We ran r2SCAN on a film of Pd2Si on AlGaSb2 (110) and found that its interface energy is 0.50 J m⁻².

In experiments on VMoO5 (P4/n), the ordered moment is 0.41 μB (for V, 2 K, neutron powder diffraction). We ran HSE06 on VMoO5 in P4/n and found that its maximum absolute local magnetic moment on V (atomic-sphere integration) is 0.69 μ_B and its maximum absolute local magnetic moment on O (atomic-sphere integration) is 0.10 μ_B.

We ran r2SCAN on HfNbAs2Te2 in Imm2 and found that its cell volume per atom is 22.1 Å³/atom.

When RbFeSbF6 in P1 is calculated with r2SCAN+U, the energy separation to the next valence band of the same spin is 1.55 eV and the splitting between the highest spin-up and highest spin-down valence states is 1.37 eV.

When Ba2GaGeN in P21/m (absolute temperature 600 K) is calculated with r2SCAN+rVV10, the a-axis lattice thermal conductivity of a single 100 nm grain is 0.86 W/mK, the lattice thermal conductivity along the b axis within a single 100 nm grain is 1.6 W/mK and the c-axis κ_ph within one 100 nm crystallite is 0.76 W/mK.

When FeNi5 in Cmmm is calculated with r2SCAN, the cell length a is 3.505 Å, the unit-cell edge length b is 10.45 Å, the lattice parameter c is 3.513 Å, the calculated density is 9.020 g cm⁻³, the nearest-neighbor distance averaged over all atoms is 2.458 Å and the mean separation ⟨d⟩ between nickel and its 12 closest neighbors is 2.475 Å.

We ran r2SCAN+U on Ca2AgCuF8 in P-1 and found that its magnetic moment per atom is 0.00 μB per atom.

When BeZn4S4Se in R3m is calculated with r2SCAN, the electron effective mass m* is 0.21 m_e.

We ran r2SCAN+rVV10 on C6H4CsNO3 in P21/c and found that its 11 component of the elastic stiffness tensor in Voigt notation is 55.1 GPa, its 12 component of the elastic stiffness tensor in Voigt notation is 18.3 GPa, its 13 component of the elastic stiffness tensor in Voigt notation is 13.9 GPa, its 22 component of the elastic stiffness tensor in Voigt notation is 32.6 GPa, its 23 component of the elastic stiffness tensor in Voigt notation is 13.7 GPa and its 33 component of the elastic stiffness tensor in Voigt notation is 18.4 GPa.

When a neutral Pd-site vacancy (14-fold site) in MgTi2Pd4Zn in R-3m (calculated in a cell of 32 atoms) is calculated with r2SCAN+SOC, the DOS near E_F (about ±0.4 eV) is 0.759 states/eV per atom.

When calcium zirconium oxide in R-3 (absolute temperature 300 K) is calculated with r2SCAN, the a-axis lattice thermal conductivity of a single 100 nm grain is 6.7 W/mK, the lattice thermal conductivity along the b axis within a single 100 nm grain is 6.7 W/mK and the c-axis κ_ph within one 100 nm crystallite is 4.8 W/mK.

When Zr4AgIn in Cmmm is calculated with r2SCAN, the unscreened plasma energy of the conduction electrons is 3.76 eV, the smallest eigenvalue of the unscreened plasma frequency tensor is 3.22 eV, the lowest volume plasmon energy E_p is 13.03 eV, the LSPR quality factor −ε′/ε″ (λ = 633 nm) is 0.04, the α_s (opaque sample) is 40 % and the light transmittance τ_v of a 10 nm layer is 23 %.

When C12H4I4O2S4 in P-1 is calculated with optB88-vdW, the computed electronic band gap is 0.00 eV.

When Hf2MoSe6 in C2/m is calculated with r2SCAN+rVV10, the ⟨d⟩ from the Mo site to its 6 NNs is 2.607 Å.

We ran r2SCAN on CaPtNpO6 in P-31c and found that its electron effective mass in the ab plane is 4.1 m_e and its electron effective mass along c is 20 m_e.

We ran a hydrogen-like model (on r2SCAN+rVV10's band mass) on an interstitial Na atom in MgZnSn2As4 in I-4 (remark: a hydrogen-like estimate) and found that its donor level below the CBM is 0.01 eV and its trap depth of the deepest defect level, relative to the nearest band edge is 0.01 eV.